{"compound": "Mg5Ni2O8", "space_group": "Immm", "method": "r2SCAN+U", "G [GPa]": 113, "modulus of elasticity [GPa]": 275}
{"compound": "MgVGe", "space_group": "P4/nmm", "system": "P = 4 GPa", "method": "PBEsol+DMFT", "maximum long-time d-shell magnetic moment in the paramagnetic phase [μB]": 0.273, "largest instantaneous d-electron local moment [μB]": 1.907, "QP mass enhancement": 1.324}
{"compound": "RbK2NpO5", "space_group": "Immm", "system": "neptunium-237 Mössbauer spectra", "method": "r2SCAN", "Np isomer shift relative to NpAl2 [mm/s]": -82, "Np quadrupole interaction eQV_zz [mm/s]": -95.67, "electric field gradient Vzz at Np [×10²¹ V/m²]": -48.9, "EFG asymmetry parameter η at the Np site": 0.02}
{"compound": "AgRhBr4", "space_group": "C2/m", "method": "r2SCAN+rVV10", "atomic volume [Å3/atom]": 25.2}
{"compound": "Ti6NiSn2", "space_group": "P-62m", "method": "r2SCAN", "remark": "metallic, and in good metals electrons carry most of the heat", "Pugh ratio (K/G)": 2.02, "P-wave velocity VP [km s⁻¹]": 5.65, "vt [km s⁻¹]": 3.08, "mean sound velocity vm [km s⁻¹]": 3.44, "TD [K]": 394, "κ_min [W/(m K)]": 0.97}
{"compound": "ZrSnS4", "space_group": "P1", "method": "optB88-vdW", "calculated ε(lowest unoccupied) − ε(highest occupied) [eV]": 0.091}
{"compound": "MoRhPt3", "space_group": "Cm", "method": "r2SCAN", "imaginary dielectric function ε2 (interband only) at 0.5 eV": 127, "imaginary dielectric function ε2 (interband only) at 0.75 eV": 97, "imaginary dielectric function ε2 (interband only) at 1 eV": 74, "imaginary dielectric function ε2 (interband only) at 1.25 eV": 65, "imaginary dielectric function ε2 (interband only) at 1.5 eV": 55, "imaginary dielectric function ε2 (interband only) at 2 eV": 47}
{"compound": "AgSbS16F6", "space_group": "C2/c", "system": "P = 2 GPa", "method": "LDA", "atomic volume [Å3/atom]": 18.0, "expt.": "AgSbS16F6 (C2/c) at ambient pressure: volume = 21.92 Å³/atom (diffraction)"}
{"compound": "Ca2H2(CN2)", "space_group": "P-3m1", "method": "r2SCAN", "E above hull [meV per atom]": 18, "cohesive energy Ec [eV atom⁻¹]": 4.57, "crystallographic density Dx [g/cc]": 2.08}
{"compound": "Sc2CoGa", "space_group": "P4/mmm", "system": "Sc(Co)^{0}, 32-atom supercell, referenced to the pure elements", "method": "MACE-MPA-0 (machine-learned potential)", "formation energy [eV]": 1.78}
{"compound": "Mg4Pt5Sn6", "space_group": "R3m", "method": "r2SCAN", "optical reflectivity R at 450 nm [%]": 34, "optical reflectivity R at 550 nm [%]": 60, "optical reflectivity R at 633 nm [%]": 72, "optical reflectivity R at 650 nm [%]": 74}
{"compound": "SrPdPtO6", "space_group": "P312", "method": "HSE06", "high-frequency dielectric constant": 11.0, "n": 3.32, "birefringence Δn": 1.749, "reflectance R (hν < Eg)": 0.289, "electronic polarizability αe [Å³ per formula unit]": 23.2}
{"compound": "MgAg(100) [Pm-3m]/ZrO2(001) [P4_2/nmc] stack", "method": "r2SCAN+rVV10", "closest atomic contact across the interface [Å]": 2.01, "interface dipole [eV]": -0.35}
{"compound": "MgHfSn2", "space_group": "R-3m", "method": "PBEsol", "bulk modulus B0 [GPa]": 76}
{"compound": "Ta3PdN", "space_group": "Cmcm", "method": "r2SCAN", "DOS(EF) (with SOC) [per eV per atom]": 0.53}
{"compound": "CuWO4 (cupric tungstate)", "space_group": "P-1", "method": "r2SCAN", "G [GPa]": 28.0, "modulus of elasticity [GPa]": 74.7, "Poisson ratio (ν)": 0.33, "crystallographic density Dx [g/cc]": 6.07, "bulk modulus B [GPa]": 56.2, "universal anisotropy factor AU": 5.7, "expt.": "CuWO4 (distorted wolframite, P-1): density = 7.79 g/cm³ (single crystal, X-ray density, X-ray diffraction); CuWO4 (triclinic cuproscheelite, P-1): bulk modulus = 139 GPa (high-pressure powder x-ray diffraction)"}
{"compound": "PdPtGe", "space_group": "P63mc", "method": "PET-OMat-S (machine-learned potential)", "atomic volume [Å3/atom]": 16.3}
{"compound": "U3Pt3Sn4", "space_group": "I-43d", "method": "r2SCAN", "average Bader volume of U [Å3]": 22.0, "average Bader volume of Pt [Å3]": 24.6, "average Bader volume of Sn [Å3]": 23.9}
{"compound": "Cmcm ZrSi2(021) on Pnma PtSi(101)", "method": "r2SCAN+rVV10", "work of separation per unit area [J m-2]": 2.89, "closest atomic contact across the interface [Å]": 2.40, "contact potential [eV]": -0.25}
{"compound": "Co2MnGa", "space_group": "P4/mmm", "method": "r2SCAN", "saturation magnetisation μ_0M_s [T]": 1.12, "spin polarization at the Fermi level [%]": 3, "expt.": "Co2MnGa (Fm-3m): saturation moment per atom = 1.018 μB (single crystal, 5 K, SQUID magnetometry)"}
{"compound": "CoRuAsO6", "space_group": "P-31c", "method": "r2SCAN+U shifted to the HSE06 gap", "n(E ⊥ c) at 589 nm": 3.34, "nc(589 nm)": 2.76}
{"compound": "GeTe2 (germanium ditelluride)", "space_group": "P-3m1", "method": "r2SCAN+rVV10", "G [GPa]": 10, "modulus of elasticity [GPa]": 28}
{"compound": "Sr5FeTi4O15", "space_group": "C2/m", "method": "r2SCAN+U shifted to the HSE06 gap", "calculated optical absorption onset relative to Eg [eV]": 0.16, "lowest photon energy with direct absorption coefficient α_dir ≥ 10 μm⁻¹ [eV]": 2.58, "589 nm absorption coefficient due to k-conserving transitions [per μm]": 0.41, "ideal solar conversion efficiency of a 0.5 micron thick PV cell without phonon-assisted absorption [%]": 17.7}
{"compound": "SrHfPdAs2", "space_group": "I-4m2", "method": "PBEsol", "remark": "without LO-TO splitting", "highest phonon wavenumber at q = 0 (without LO–TO splitting) [1/cm]": 219}